DFT results

Task: estimate the LDA result for SnVS<sub>4</sub> (R3m) (lattice parameters set to SnMoS<sub>4</sub> values).
Answer: calculated band gap E<sub>g</sub> 0.00 eV

As measured, Li2In2SiS6 (Cc) has a band gap of 3.61 eV (powder).
Task: estimate the G0W0 from PBE result for Li<sub>2</sub>In<sub>2</sub>SiS<sub>6</sub> (Cc) (using the r²SCAN-relaxed structure).
Answer: calculated band gap E<sub>g</sub> 3.62 eV

Experiment gives GaN (P63mc) a band gap of 3.39 eV (bulk).
Q: What does GW (G0W0 from r2SCAN) give for GaN (I432)?
A: The calculated band gap E<sub>g</sub> is 2.98 eV.

Q: What does r²SCAN give for ZrSnO<sub>4</sub> (Cmmm)?
A: The calculated band gap E<sub>g</sub> is 2.84 eV.

Q: What does GGA-PBEsol give for the (110) surface of KAg<sub>3</sub>Te<sub>2</sub> (C2/m) (13.0 Å thick film)?
A: The calculated band gap E<sub>g</sub> is 0.68 eV.

Q: What does r²SCAN give for MnPdP (P-62m)?
A: The calculated band gap E<sub>g</sub> is 0.00 eV.

Task: estimate the HSE result for the (110) surface of WMoPd<sub>4</sub> (P4/mmm) (7.7 Å thick film).
Answer: calculated band gap E<sub>g</sub> 0.00 eV

Task: estimate the HSE result for Sc<sub>2</sub>RuCo (P4/mmm).
Answer: calculated band gap E<sub>g</sub> 0.00 eV

Q: What does HSE give for PdPtCl<sub>6</sub> (C2/m)?
A: The calculated band gap E<sub>g</sub> is 1.72 eV.

Task: estimate the HSE result for K<sub>2</sub>Ru(SO<sub>4</sub>)<sub>2</sub>·6H<sub>2</sub>O (P2<sub>1</sub>/c).
Answer: calculated band gap E<sub>g</sub> 4.14 eV

Task: estimate the HSEsol result for V<sub>2</sub>Pt<sub>3</sub> (I4/mmm).
Answer: calculated band gap E<sub>g</sub> 0.00 eV

Task: estimate the r2SCAN+D3(BJ) result for C<sub>4</sub>H<sub>10</sub>N<sub>12</sub>O<sub>8</sub> (C2/c) (at a pressure of 3 GPa).
Answer: calculated band gap E<sub>g</sub> 3.23 eV

Task: estimate the r²SCAN result for La<sub>3</sub>TaS<sub>7</sub> (Cmcm) (under biaxial strain of +2% in the (001) plane).
Answer: calculated band gap E<sub>g</sub> 1.48 eV

Q: What does HSE give for KCu(CO<sub>3</sub>)F (Pmc2<sub>1</sub>)?
A: The calculated band gap E<sub>g</sub> is 3.72 eV.

Task: estimate the r2SCAN+rVV10 result for LaY<sub>4</sub>BiO<sub>10</sub> (P-1) (spin polarization neglected).
Answer: calculated band gap E<sub>g</sub> 1.72 eV

Q: What does r2SCAN+U give for V<sub>3</sub>O<sub>7</sub>(OH) (P2<sub>1</sub>/m)?
A: The calculated band gap E<sub>g</sub> is 2.37 eV.